DFT results

We ran r2SCAN meta-GGA on reedmergnerite (NaSi3BO8) and found that its ΔEf is -2.86 eV/atom.
When GdPt2 (#227) is calculated with BEEF-vdW, with its ensemble's spread, the ΔEf is -1.07 eV/atom. As measured, GdPt2 (Fd-3m) has a formation enthalpy of -299.9 kJ/mol, or -1.036 eV/atom (powder, direct synthesis calorimetry).
When IrPtSnSiSb (#4) is calculated with r2SCAN+rVV10, the ΔEf is -0.50 eV/atom.
We ran SCAN on Mg4Ta2O9 (#165) (P-3c1-ordered, unlike-pair fraction 17%) (remark: doubtful: it includes the strain energy of another functional's geometry) and found that its ΔEf is -2.95 eV/atom.
We ran GGA-PBEsol on Zr7RhCdIn (P4/mmm) and found that its ΔEf is -0.30 eV/atom.
When FeTc3O12 (#161) is calculated with r2SCAN meta-GGA, the ΔEf is -1.47 eV/atom.
We ran GGA-PBEsol on CuAlSTe (I212121) and found that its ΔEf is -0.50 eV/atom.
When Ba3CuNb2O9 (#12) is calculated with r2SCAN+U, the ΔEf is -2.97 eV/atom.
We ran DFT-LDA on ordered HfS0.5SeTe0.5 (#156) (remark: doubtful: it includes the strain energy of another functional's geometry) and found that its ΔEf is -1.27 eV/atom.
When Ti2VSe4 (#8) is calculated with r2SCAN meta-GGA, the ΔEf is -1.26 eV/atom.
We ran RPBE on jeppeite (K2Ti6O13) (#12) and found that its ΔEf is -2.77 eV/atom.
We ran r2SCAN meta-GGA on a substitutionally disordered alloy of Nb3Si0.5B1.5 (#127) and found that its ΔEf is -0.68 eV/atom.
When AgAu3Al4O8 (#44) is calculated with DFT-LDA (remark: doubtful: it includes the strain energy of another functional's geometry), the ΔEf is -2.26 eV/atom.
We ran r2SCAN meta-GGA on Cu3Zn4Ga (#51) and found that its ΔEf is -0.06 eV/atom.
We ran r2SCAN+rVV10 on ordered Mg0.5Hg0.5Se (#160) and found that its ΔEf is -0.83 eV/atom.
When Ba3CdO4 (#65) is calculated with HSE06 hybrid DFT, the ΔEf is -2.09 eV/atom.
When Lu2NbVO8 (I-4m2) is calculated with r2SCAN meta-GGA, the ΔEf is -3.31 eV/atom.
When K2AuI3Br2 (#2) is calculated with GGA-PBEsol, the ΔEf is -1.01 eV/atom.
When FrLaMnSe3 (#63) is calculated with r2SCAN+rVV10, the ΔEf is -1.69 eV/atom.
When Pd3Al (#140) is calculated with BEEF-vdW, the ΔEf is -0.62 eV/atom.
We ran r2SCAN+rVV10 on C7H8N4S (#4) and found that its ΔEf is -0.03 eV/atom.
We ran r2SCAN meta-GGA on chalcopyrite MgGeSb2 and found that its ΔEf is -0.14 eV/atom.
We ran HSE06 hybrid DFT on HfZr3S6Se2 (P3m1) (remark: doubtful: it includes the strain energy of another functional's geometry) and found that its ΔEf is -1.68 eV/atom.
When sulvanite Cu3NbS4 is calculated with revPBE+D3, the ΔEf is -0.47 eV/atom.
When Au3TiTe4 (#10) is calculated with r2SCAN+rVV10, the ΔEf is -0.19 eV/atom.
We ran r2SCAN+rVV10 on Ba2LaBiO6 (#12) and found that its ΔEf is -2.67 eV/atom.
We ran r2SCAN meta-GGA on Mg7S3Te4 (#44) and found that its ΔEf is -1.27 eV/atom.
We ran SevenNet-0 (machine-learned potential) on VWIr2 (#65) and found that its ΔEf is -0.45 eV/atom.
When RbAg2CrCl8 (#2) is calculated with r2SCAN+U+rVV10, the ΔEf is -1.08 eV/atom.
We ran r2SCAN meta-GGA on Nb2WMo8 (#12) and found that its ΔEf is -0.06 eV/atom.
We ran r2SCAN meta-GGA on LiBaSr2Sc2GaAs2O5 (#74) and found that its ΔEf is -2.64 eV/atom.
When Sc2ZnN (#63) is calculated with HSE06 hybrid DFT (remark: doubtful: it includes the strain energy of another functional's geometry), the ΔEf is -1.19 eV/atom.